AlB2-type TiB$_{2}$, at 1.5 GPa
functional: DFT (PBEsol)
volume: 8.3 Å^3/atom
experiment: TiB2 (P6/mmm) at ambient pressure: volume = 8.55 Å³/atom (diffraction)

trigonal CaMg$_{2}$Sb$_{2}$ [P$\bar{3}$m1]
functional: PET-OMAD-S (machine-learned potential)
volume: 27.7 Å^3/atom
experiment: volume = 28.51 Å³/atom (diffraction)